Within r2SCAN meta-GGA, Gd3ONSe2 [C2/m] (at 300 K) is found to have a lattice thermal conductivity within one 100 nm grain (a) of 2.2 W/(m K), a lattice thermal conductivity within one 100 nm grain (b) of 4.2 W/(m K) and a lattice thermal conductivity within one 100 nm grain (c) of 1.8 W/(m K).
Within DFT-LDA, Sc5SiSe4S [C2/m] (-3% biaxial strain in the (001) plane) is found to have a density of states within about 0.4 eV of the Fermi level of 0.240 states/eV per atom.
CNTh$_{2}$ [P4/mmm] was studied in Eliashberg theory (on r²SCAN's linear response, with PBEsol's spin-orbit correction), where its Sommerfeld coefficient γ in r2SCAN, with any correction for spin-orbit coupling equals 6.41 mJ/(mol K²), its superconducting temperature by anisotropic Eliashberg theory in r2SCAN, with any correction for spin-orbit coupling equals 7.0 K, its electron-phonon coupling λ equals 0.73, its superconducting temperature by isotropic Eliashberg theory equals 8.6 K, its spread of the superconducting gap over the Fermi surface in r2SCAN, with any correction for spin-orbit coupling equals 48 % and its London penetration depth without defects in r2SCAN, with any correction for spin-orbit coupling equals 57 nm.
A S atom occupying a N lattice site (SN) in BrNTh [P4/nmm] (at the chemical potential limit most favorable to the defect) was studied in r²SCAN+rVV10 with HSE06 band edges, where its formation energy with Fermi level at valence band top (charge +1) equals -0.89 eV and its formation energy with Fermi level at valence band top (charge 0) equals 2.71 eV.
Within r²SCAN+rVV10 with HSE06 band edges, RbBr(110) (Fm-3m) on La$_{2}$O$_{3}$(110) (Ia-3) is found to have a valence offset (film less substrate) of -0.861 eV and a conduction offset (film less substrate) of -0.411 eV.
C$_{10}$H$_{8}$As$_{3}$O$_{6}$Nb [C2] was studied in HSE06+D3, where its computed smallest direct gap equals 2.829 eV.
Within RPA+ on r²SCAN's orbitals, interstitial Hf diffusion in diamond-cubic Si (neutral charge state, unpaired electrons: 2) (remark: If the spin changes on the way, to 0 unpaired electrons, the barrier in HSE06 could be as low as 2.17 eV; r2SCAN's gap at that k-point is only 0.40 eV in one structure, and the RPA is unsure at small gaps; r2SCAN's own value at that k-point differs by 0.38 eV from that with the cell's usual sampling, so the defect's levels disperse or its state differs) is found to have a migration barrier (in all three dimensions) of 2.35 eV.
Within r²SCAN+rVV10 with HSE06 band edges, Nb(110) (Im-3m)/MgNb$_{2}$O$_{6}$(100) (Pbcn) (remark: this method failed a lab check: a barrier's change between two metals on one substrate) is found to have an electron barrier of 0.76 eV and a hole barrier of 4.42 eV.
Within r²SCAN+rVV10, C$_{6}$H$_{4}$BaN$_{2}$O$_{5}$ [P-1] is found to have an electron effective mass of 7.10 electron masses.
Within DFT-LDA, AgBaBi [P6$_{3}$/mmc] is found to have a lowest optical phonon at the zone centre (negative if imaginary) of 23.16 cm⁻¹.
CuHgO$_{6}$Se$_{2}$ [P2$_{1}$/c] was studied in r²SCAN+U, where its field gradient Vzz (Cu) equals -14.4 ×10²¹ V/m², its field gradient's asymmetry (Cu) equals 0.26, its quadrupole coupling size (Cu) equals 76.9 MHz and its highest NQR line (Cu) equals 38.9 MHz.
A Mn atom occupying a Rh lattice site (MnRh) (site 1 of 2) in Co$_{13}$Rh$_{3}$ [P-6m2] (1/9 substitution) was studied in PBEsol+DMFT, where its largest lasting moment of a d shell in the paramagnet equals 3.306 μB and its largest instantaneous moment of a d shell equals 3.539 μB.
CrCuAl2 [P4/mmm] was studied in r2SCAN meta-GGA, where its resistivity times mean free path along worst axis equals 15.6 ×10⁻¹⁶ Ω m².
Sr3Pd2Au2Sn4 [Immm] was studied in r2SCAN meta-GGA, where its mean Bader basin volume (Sr) equals 20.6 Å³, its mean Bader basin volume (Pd) equals 23.5 Å³, its mean Bader basin volume (Au) equals 34.3 Å³ and its mean Bader basin volume (Sn) equals 28.9 Å³.
Within HSE06 + SOC, BiSb3S6 [P21/m] is found to have a undoped Seebeck coefficient (best conducting, 600 K) of -732 μV/K, a undoped Seebeck coefficient (best conducting, 900 K) of -462 μV/K, a undoped Seebeck coefficient (second, 600 K) of -555 μV/K, a undoped Seebeck coefficient (second, 900 K) of -310 μV/K, a undoped Seebeck coefficient (third, 600 K) of -338 μV/K and a undoped Seebeck coefficient (third, 900 K) of -136 μV/K.
Within a dielectric-dependent hybrid + SOC, the La$_{0.5}$Bi$_{0.5}$Sc$_{0.75}$In$_{0.25}$O$_{3}$/BaSn$_{x}$Ti$_{1-x}$O$_{3}$ (x = 0.25) heterojunction, (001) orientation, at the in-plane lattice constant of NdScO$_{3}$ (remark: this method failed a lab check: barrier for electrons) is found to have an electron barrier from the first layer into the second of -1.32 eV.
Ti2V2O7 [C2/m] was studied in r²SCAN+U, where its energy above hull equals 89 meV/atom and its density equals 3.86 g/cm³.
Within r2SCAN meta-GGA, Ba3FeTa2O9 [P-3m1] (-1.5% biaxial strain in the (0001) plane) is found to have a strain normal to the (0001) plane of 0.947 %.
Experimentally, CaO3Sn (Pm-3m) has a volume of 10.97 Å³/atom (diffraction). CaO$_{3}$Sn [C2/m] was studied in r2SCAN meta-GGA, where its volume equals 14 Å³ per atom.
Within r²SCAN+rVV10, the (100) surface of AuCrTe4 [P2/m] (ending in Te over Te and AuCr) is found to have a moment within spheres of topmost atoms (Cr) of 3.05 μB.
Ba2PbTe3 [Immm] was studied in HSE06 hybrid DFT, where its computed band gap equals 2.2 eV.
Within r2SCAN meta-GGA, Ag$_{2}$Al$_{6}$Pd [Immm] is found to have an elastic constant (C11) of 155 GPa, an elastic constant (C12) of 83.5 GPa, an elastic constant (C13) of 65.1 GPa, an elastic constant (C22) of 131 GPa, an elastic constant (C23) of 85.5 GPa and an elastic constant (C33) of 152 GPa.
CaP$_{6}$Sr$_{8}$ [R-3] was studied in HSE06 + SOC, where its undoped Seebeck coefficient (600 K) equals -64 μV/K and its undoped Seebeck coefficient (900 K) equals -85 μV/K.
Within r²SCAN+rVV10, Cu$_{2}$MnSnTe$_{4}$ [I-42m] is found to have a mean phonon frequency (Cu) of 125 cm-1, a mean phonon frequency (Mn) of 155 cm-1, a mean phonon frequency (Sn) of 127 cm-1 and a mean phonon frequency (Te) of 111 cm-1.
Within r²SCAN+U+rVV10, Br$_{2}$Fe$_{2}$I$_{6}$Mn [P-3] is found to have an electrons per atom (filled shells, Br 4p) of 5.4 and a band centre from the valence band top (filled shells, Br 4p) of -1.57 eV.
Experiment gives unstrained CdTe (F-43m) a volume of 34.01 Å³/atom (diffraction). Within HSE06 hybrid DFT, zinc-blende CdTe (under uniaxial strain of +0.8% in the [110] direction) is found to have a volume of 35 Å³ per atom.
a film of LaMg(100) (Pm-3m) on HfSe$_{3}$(001) (P2$_{1}$/m) was studied in r²SCAN+rVV10, where its shortest distance across equals 2.98 Å and its interface dipole equals -2.19 eV.
Within r2SCAN meta-GGA, AlCa$_{2}$GaO$_{5}$ [Ima2] is found to have an electron density of states mass of 0.46 m_e, an effective density of conduction states at 300 K of 7.9e+18 per cm³, a distance to the next conduction band of 2.30 eV, a hole mass of 1.4 m_e, a hole density of states mass of 3.0 m_e and an effective density of valence states at 300 K of 1.3e+20 per cm³.
Ta2Fe3Ga [P63/mmc] was studied in r2SCAN meta-GGA, where its elastic constant (C11) equals 373 GPa, its elastic constant (C12) equals 105 GPa, its elastic constant (C13) equals 95.6 GPa, its elastic constant (C33) equals 354 GPa and its elastic constant (C44) equals 73.9 GPa.
Within r2SCAN meta-GGA, interstitial vanadium diffusion in wurtzite BeO [P6$_{3}$mc] (2+ charge state, unpaired electrons: 3) is found to have a migration barrier (within the (0 0 1) plane) of 1.74 eV and a upper bound on the migration barrier (in all three dimensions) of 2.06 eV.
Within r²SCAN with HSE06 band edges, a Ti atom occupying an Al lattice site (TiAl) in alpha-AlO$_{4}$P (at the chemical potential limit most favorable to the defect) is found to have a formation energy with Fermi level at valence band top (charge +1) of -3.04 eV, a formation energy with Fermi level at valence band top (charge -1) of 7.32 eV and a formation energy with Fermi level at valence band top (charge -2) of 13.99 eV.
Within r2SCAN meta-GGA, Ir$_{4}$Ru [I4/m] is found to have a states at Fermi level with spin-orbit coupling of 0.85 per eV per atom and a cohesive energy with spin-orbit coupling of 6.37 eV/atom.